Simulation summary

As measured, RbCaF3 (Pm-3m) has a melting point of 1383 K. Within PET-MAD, by thermodynamic integration, cubic RbCaF3 is found to have a melting temperature T_m calculated with a foundation potential of 1323 K, a heat of fusion by a universal potential of 82.5 kJ/mol and a ΔV_fus/V from a universal MLIP of 18.8 %.
Y2Pt3Si2 [Pbam] was studied in PET-MAD, by thermodynamic integration, where its melting temperature T_m calculated with a foundation potential equals 1431 K, its heat of fusion by a universal potential equals 131.6 kJ/mol and its ΔV_fus/V from a universal MLIP equals 8.5 %.
Within PET-MAD, by thermodynamic integration, Ca3Cu3Si4 [Cmcm] is found to have a melting temperature T_m calculated with a foundation potential of 1321 K, a heat of fusion by a universal potential of 223 kJ/mol and a ΔV_fus/V from a universal MLIP of 5.4 %.
elpasolite Rb2NaYF6 [Fm-3m] was studied in PET-MAD, by thermodynamic integration, where its melting temperature T_m calculated with a foundation potential equals 1053 K, its heat of fusion by a universal potential equals 104 kJ/mol and its ΔV_fus/V from a universal MLIP equals 13.6 %.
Within PET-MAD, by thermodynamic integration, Sc2Hf2ZrPt5 [Cmcm] is found to have a melting temperature T_m calculated with a foundation potential of 1430 K, a heat of fusion by a universal potential of 183 kJ/mol and a ΔV_fus/V from a universal MLIP of 2.7 %.
Within PET-MAD, by thermodynamic integration, La2Pd2CuAl5 [Ibam] is found to have a melting temperature T_m calculated with a foundation potential of 1199 K, a heat of fusion by a universal potential of 167 kJ/mol and a ΔV_fus/V from a universal MLIP of 2.6 %.
In2WO6 [Pbcn] was studied in PET-MAD, by thermodynamic integration, where its melting temperature T_m calculated with a foundation potential equals 1523 K, its heat of fusion by a universal potential equals 112.5 kJ/mol and its ΔV_fus/V from a universal MLIP equals 15.6 %.